Calculated properties

Sr$_{2}$Mn$_{2}$O$_{5}$ (space group Pbam)
functional: r2SCAN+U
vibrational contribution to the entropy at 50 K: 9.9 J/(mol K)
vibrational contribution to the entropy at 100 K: 45.0 J/(mol K)
vibrational contribution to the entropy at 200 K: 125.1 J/(mol K)
vibrational contribution to the entropy at 298 K: 191.7 J/(mol K)
vibrational contribution to the entropy at 600 K: 331.2 J/(mol K)
vibrational contribution to the entropy at 1000 K: 441.9 J/(mol K)

Ge$_{2}$S$_{5}$ (space group P$\bar{1}$)
functional: r2SCAN+rVV10
vibrational contribution to the entropy at 50 K: 25.9 J/(mol K)
vibrational contribution to the entropy at 100 K: 69.3 J/(mol K)
vibrational contribution to the entropy at 200 K: 144.9 J/(mol K)
vibrational contribution to the entropy at 298 K: 202.3 J/(mol K)
vibrational contribution to the entropy at 600 K: 315.0 J/(mol K)
vibrational contribution to the entropy at 1000 K: 402.5 J/(mol K)

HgZnTe2 (space group Cm)
functional: r2SCAN+rVV10
vibrational contribution to the entropy at 50 K: 44.8 J/(mol K)
vibrational contribution to the entropy at 100 K: 91.2 J/(mol K)
vibrational contribution to the entropy at 200 K: 152.4 J/(mol K)
vibrational contribution to the entropy at 298 K: 190.4 J/(mol K)
vibrational contribution to the entropy at 600 K: 259.2 J/(mol K)
vibrational contribution to the entropy at 1000 K: 310.0 J/(mol K)

MgIn$_{2}$GeN$_{4}$ (space group I$\bar{4}$2m)
functional: r2SCAN
vibrational contribution to the entropy at 50 K: 9.6 J/(mol K)
vibrational contribution to the entropy at 100 K: 36.8 J/(mol K)
vibrational contribution to the entropy at 200 K: 94.4 J/(mol K)
vibrational contribution to the entropy at 298 K: 146.4 J/(mol K)
vibrational contribution to the entropy at 600 K: 263.2 J/(mol K)
vibrational contribution to the entropy at 1000 K: 360.0 J/(mol K)

Y$_{3}$Al$_{3}$Cr$_{2}$O$_{12}$ (space group Ia$\bar{3}$d)
functional: r2SCAN+U
vibrational contribution to the entropy at 50 K: 8 J/(mol K)
vibrational contribution to the entropy at 100 K: 52 J/(mol K)
vibrational contribution to the entropy at 200 K: 178 J/(mol K)
vibrational contribution to the entropy at 298 K: 302 J/(mol K)
vibrational contribution to the entropy at 600 K: 588 J/(mol K)
vibrational contribution to the entropy at 1000 K: 828 J/(mol K)

Rb$_{5}$TlCl$_{6}$ (space group C2/m)
functional: r2SCAN+rVV10
vibrational contribution to the entropy at 50 K: 119 J/(mol K)
vibrational contribution to the entropy at 100 K: 269 J/(mol K)
vibrational contribution to the entropy at 200 K: 458 J/(mol K)
vibrational contribution to the entropy at 298 K: 575 J/(mol K)
vibrational contribution to the entropy at 600 K: 781 J/(mol K)
vibrational contribution to the entropy at 1000 K: 934 J/(mol K)

Al$_{2}$Sn(BO$_{3}$)$_{2}$F$_{2}$ (space group I4$_{1}$/amd)
functional: r2SCAN
vibrational contribution to the entropy at 50 K: 12 J/(mol K)
vibrational contribution to the entropy at 100 K: 42 J/(mol K)
vibrational contribution to the entropy at 200 K: 117 J/(mol K)
vibrational contribution to the entropy at 298 K: 187 J/(mol K)
vibrational contribution to the entropy at 600 K: 358 J/(mol K)
vibrational contribution to the entropy at 1000 K: 506 J/(mol K)

Ag$_{2}$(NH$_{3}$)$_{4}$SO$_{4}$ (space group P$\bar{4}$2$_{1}$c)
functional: r2SCAN+rVV10
vibrational contribution to the entropy at 50 K: 53 J/(mol K)
vibrational contribution to the entropy at 100 K: 120 J/(mol K)
vibrational contribution to the entropy at 200 K: 235 J/(mol K)
vibrational contribution to the entropy at 298 K: 327 J/(mol K)
vibrational contribution to the entropy at 600 K: 550 J/(mol K)
vibrational contribution to the entropy at 1000 K: 757 J/(mol K)

Ba$_{2}$ThS$_{6}$ (space group P4$_{2}$/nmc)
functional: r2SCAN+rVV10
vibrational contribution to the entropy at 50 K: 43.2 J/(mol K)
vibrational contribution to the entropy at 100 K: 120.6 J/(mol K)
vibrational contribution to the entropy at 200 K: 238.5 J/(mol K)
vibrational contribution to the entropy at 298 K: 319.5 J/(mol K)
vibrational contribution to the entropy at 600 K: 469.8 J/(mol K)
vibrational contribution to the entropy at 1000 K: 583.2 J/(mol K)

β-BiI
functional: r2SCAN+rVV10
vibrational contribution to the entropy at 50 K: 29.0 J/(mol K)
vibrational contribution to the entropy at 100 K: 57.0 J/(mol K)
vibrational contribution to the entropy at 200 K: 89.6 J/(mol K)
vibrational contribution to the entropy at 298 K: 109.0 J/(mol K)
vibrational contribution to the entropy at 600 K: 143.8 J/(mol K)
vibrational contribution to the entropy at 1000 K: 169.2 J/(mol K)
experiment: standard entropy = 29.5 cal/(mol K) (298 K)

Ti$_{3}$O (space group P312)
functional: r2SCAN
vibrational contribution to the entropy at 50 K: 2.4 J/(mol K)
vibrational contribution to the entropy at 100 K: 15.2 J/(mol K)
vibrational contribution to the entropy at 200 K: 51.6 J/(mol K)
vibrational contribution to the entropy at 298 K: 82.4 J/(mol K)
vibrational contribution to the entropy at 600 K: 145.6 J/(mol K)
vibrational contribution to the entropy at 1000 K: 195.2 J/(mol K)

karrooite (MgTi2O5) (space group Cmcm)
functional: r2SCAN
vibrational contribution to the entropy at 50 K: 3.2 J/(mol K)
vibrational contribution to the entropy at 100 K: 21.6 J/(mol K)
vibrational contribution to the entropy at 200 K: 75.2 J/(mol K)
vibrational contribution to the entropy at 298 K: 126.4 J/(mol K)
vibrational contribution to the entropy at 600 K: 243.2 J/(mol K)
vibrational contribution to the entropy at 1000 K: 339.2 J/(mol K)
experiment: standard entropy = 127 J/(mol K) (powder, low-temperature calorimetry 50-298 K)

SiAsS (space group P$\bar{1}$)
functional: r2SCAN+rVV10
vibrational contribution to the entropy at 50 K: 9.9 J/(mol K)
vibrational contribution to the entropy at 100 K: 27.3 J/(mol K)
vibrational contribution to the entropy at 200 K: 58.5 J/(mol K)
vibrational contribution to the entropy at 298 K: 82.2 J/(mol K)
vibrational contribution to the entropy at 600 K: 130.2 J/(mol K)
vibrational contribution to the entropy at 1000 K: 167.4 J/(mol K)

CuSnF$_{6}$ (space group P$\bar{1}$)
functional: r2SCAN
vibrational contribution to the entropy at 50 K: 17.6 J/(mol K)
vibrational contribution to the entropy at 100 K: 58.4 J/(mol K)
vibrational contribution to the entropy at 200 K: 137.6 J/(mol K)
vibrational contribution to the entropy at 298 K: 199.2 J/(mol K)
vibrational contribution to the entropy at 600 K: 325.6 J/(mol K)
vibrational contribution to the entropy at 1000 K: 424.0 J/(mol K)

ScAuSi (space group P$\bar{6}$m2)
functional: r2SCAN
vibrational contribution to the entropy at 50 K: 9.6 J/(mol K)
vibrational contribution to the entropy at 100 K: 30.9 J/(mol K)
vibrational contribution to the entropy at 200 K: 67.8 J/(mol K)
vibrational contribution to the entropy at 298 K: 94.2 J/(mol K)
vibrational contribution to the entropy at 600 K: 144.0 J/(mol K)
vibrational contribution to the entropy at 1000 K: 181.8 J/(mol K)

K$_{2}$Pd$_{3}$S$_{4}$ (space group Fddd)
functional: r2SCAN
vibrational contribution to the entropy at 50 K: 47.7 J/(mol K)
vibrational contribution to the entropy at 100 K: 119.7 J/(mol K)
vibrational contribution to the entropy at 200 K: 234.0 J/(mol K)
vibrational contribution to the entropy at 298 K: 314.1 J/(mol K)
vibrational contribution to the entropy at 600 K: 464.4 J/(mol K)
vibrational contribution to the entropy at 1000 K: 577.8 J/(mol K)

BiSb$_{7}$Te$_{12}$ (space group C2/m)
functional: r2SCAN+rVV10
vibrational contribution to the entropy at 50 K: 204 J/(mol K)
vibrational contribution to the entropy at 100 K: 466 J/(mol K)
vibrational contribution to the entropy at 200 K: 786 J/(mol K)
vibrational contribution to the entropy at 298 K: 980 J/(mol K)
vibrational contribution to the entropy at 600 K: 1326 J/(mol K)
vibrational contribution to the entropy at 1000 K: 1580 J/(mol K)

Bi$_{2}$Te (space group P$\bar{3}$m1)
functional: r2SCAN+rVV10
vibrational contribution to the entropy at 50 K: 38.7 J/(mol K)
vibrational contribution to the entropy at 100 K: 79.8 J/(mol K)
vibrational contribution to the entropy at 200 K: 128.7 J/(mol K)
vibrational contribution to the entropy at 298 K: 157.8 J/(mol K)
vibrational contribution to the entropy at 600 K: 209.7 J/(mol K)
vibrational contribution to the entropy at 1000 K: 248.1 J/(mol K)
experiment: standard entropy = 173 J/(mol K) (powder, 298 K, EMF of concentration cells)

NaGdCl$_{4}$ (space group P$\bar{1}$)
functional: r2SCAN+rVV10
vibrational contribution to the entropy at 50 K: 29.4 J/(mol K)
vibrational contribution to the entropy at 100 K: 82.8 J/(mol K)
vibrational contribution to the entropy at 200 K: 166.2 J/(mol K)
vibrational contribution to the entropy at 298 K: 221.4 J/(mol K)
vibrational contribution to the entropy at 600 K: 322.8 J/(mol K)
vibrational contribution to the entropy at 1000 K: 399.0 J/(mol K)

LaMo6S8 (space group R-3)
functional: r2SCAN
vibrational contribution to the entropy at 50 K: 30 J/(mol K)
vibrational contribution to the entropy at 100 K: 104 J/(mol K)
vibrational contribution to the entropy at 200 K: 262 J/(mol K)
vibrational contribution to the entropy at 298 K: 386 J/(mol K)
vibrational contribution to the entropy at 600 K: 630 J/(mol K)
vibrational contribution to the entropy at 1000 K: 818 J/(mol K)

Ba$_{2}$AuScO$_{4}$ (space group P4/mmm)
functional: r2SCAN
vibrational contribution to the entropy at 50 K: 29.6 J/(mol K)
vibrational contribution to the entropy at 100 K: 83.2 J/(mol K)
vibrational contribution to the entropy at 200 K: 170.4 J/(mol K)
vibrational contribution to the entropy at 298 K: 235.2 J/(mol K)
vibrational contribution to the entropy at 600 K: 362.4 J/(mol K)
vibrational contribution to the entropy at 1000 K: 461.6 J/(mol K)

Ni$_{5}$(SeO$_{3}$)$_{4}$Br$_{2}$ (space group P$\bar{1}$)
functional: r2SCAN+U
vibrational contribution to the entropy at 50 K: 48 J/(mol K)
vibrational contribution to the entropy at 100 K: 154 J/(mol K)
vibrational contribution to the entropy at 200 K: 361 J/(mol K)
vibrational contribution to the entropy at 298 K: 524 J/(mol K)
vibrational contribution to the entropy at 600 K: 869 J/(mol K)
vibrational contribution to the entropy at 1000 K: 1150 J/(mol K)

C$_{6}$H$_{4}$HgN$_{4}$S$_{2}$ (space group C2/c)
functional: r2SCAN+rVV10
vibrational contribution to the entropy at 50 K: 49 J/(mol K)
vibrational contribution to the entropy at 100 K: 121 J/(mol K)
vibrational contribution to the entropy at 200 K: 226 J/(mol K)
vibrational contribution to the entropy at 298 K: 306 J/(mol K)
vibrational contribution to the entropy at 600 K: 488 J/(mol K)
vibrational contribution to the entropy at 1000 K: 658 J/(mol K)

Na$_{2}$CN$_{2}$ (space group C2/m)
functional: r2SCAN
vibrational contribution to the entropy at 50 K: 5.5 J/(mol K)
vibrational contribution to the entropy at 100 K: 26.5 J/(mol K)
vibrational contribution to the entropy at 200 K: 71.5 J/(mol K)
vibrational contribution to the entropy at 298 K: 106.0 J/(mol K)
vibrational contribution to the entropy at 600 K: 176.5 J/(mol K)
vibrational contribution to the entropy at 1000 K: 234.0 J/(mol K)

V$_{4}$Al$_{23}$ (space group P6$_{3}$/mmc)
functional: r2SCAN
vibrational contribution to the entropy at 50 K: 19 J/(mol K)
vibrational contribution to the entropy at 100 K: 127 J/(mol K)
vibrational contribution to the entropy at 200 K: 405 J/(mol K)
vibrational contribution to the entropy at 298 K: 626 J/(mol K)
vibrational contribution to the entropy at 600 K: 1066 J/(mol K)
vibrational contribution to the entropy at 1000 K: 1404 J/(mol K)

Sr$_{4}$P$_{2}$Se (space group Fd$\bar{3}$m)
functional: r2SCAN+rVV10
vibrational contribution to the entropy at 50 K: 39.9 J/(mol K)
vibrational contribution to the entropy at 100 K: 106.4 J/(mol K)
vibrational contribution to the entropy at 200 K: 205.8 J/(mol K)
vibrational contribution to the entropy at 298 K: 270.9 J/(mol K)
vibrational contribution to the entropy at 600 K: 389.9 J/(mol K)
vibrational contribution to the entropy at 1000 K: 478.8 J/(mol K)

Zr(C$_{2}$O$_{4}$)(OH)$_{2}$ (space group C2/c)
functional: r2SCAN
vibrational contribution to the entropy at 50 K: 10 J/(mol K)
vibrational contribution to the entropy at 100 K: 35 J/(mol K)
vibrational contribution to the entropy at 200 K: 94 J/(mol K)
vibrational contribution to the entropy at 298 K: 147 J/(mol K)
vibrational contribution to the entropy at 600 K: 275 J/(mol K)
vibrational contribution to the entropy at 1000 K: 390 J/(mol K)

La$_{3}$YSc$_{4}$O$_{12}$ (space group Pm)
functional: r2SCAN
vibrational contribution to the entropy at 50 K: 26 J/(mol K)
vibrational contribution to the entropy at 100 K: 100 J/(mol K)
vibrational contribution to the entropy at 200 K: 270 J/(mol K)
vibrational contribution to the entropy at 298 K: 418 J/(mol K)
vibrational contribution to the entropy at 600 K: 726 J/(mol K)
vibrational contribution to the entropy at 1000 K: 972 J/(mol K)

baddeleyite-type TiO$_{2}$
functional: r2SCAN
vibrational contribution to the entropy at 50 K: 0.9 J/(mol K)
vibrational contribution to the entropy at 100 K: 6.3 J/(mol K)
vibrational contribution to the entropy at 200 K: 24.6 J/(mol K)
vibrational contribution to the entropy at 298 K: 43.2 J/(mol K)
vibrational contribution to the entropy at 600 K: 86.4 J/(mol K)
vibrational contribution to the entropy at 1000 K: 122.4 J/(mol K)
experiment: TiO2 (phase not stated): standard entropy = 12.4 cal/(mol K) (298 K)

AgCuS (space group Pnma)
functional: r2SCAN
vibrational contribution to the entropy at 50 K: 27.6 J/(mol K)
vibrational contribution to the entropy at 100 K: 57.0 J/(mol K)
vibrational contribution to the entropy at 200 K: 98.1 J/(mol K)
vibrational contribution to the entropy at 298 K: 125.4 J/(mol K)
vibrational contribution to the entropy at 600 K: 176.1 J/(mol K)
vibrational contribution to the entropy at 1000 K: 213.9 J/(mol K)

MnCoRhGe (space group F$\bar{4}$3m)
functional: r2SCAN
vibrational contribution to the entropy at 50 K: 6.4 J/(mol K)
vibrational contribution to the entropy at 100 K: 31.2 J/(mol K)
vibrational contribution to the entropy at 200 K: 81.2 J/(mol K)
vibrational contribution to the entropy at 298 K: 116.8 J/(mol K)
vibrational contribution to the entropy at 600 K: 183.6 J/(mol K)
vibrational contribution to the entropy at 1000 K: 234.0 J/(mol K)

LiMn3(HSeO3)6(SeO3)2 (space group R-3)
functional: r2SCAN+U
vibrational contribution to the entropy at 50 K: 84 J/(mol K)
vibrational contribution to the entropy at 100 K: 244 J/(mol K)
vibrational contribution to the entropy at 200 K: 546 J/(mol K)
vibrational contribution to the entropy at 298 K: 798 J/(mol K)
vibrational contribution to the entropy at 600 K: 1357 J/(mol K)
vibrational contribution to the entropy at 1000 K: 1831 J/(mol K)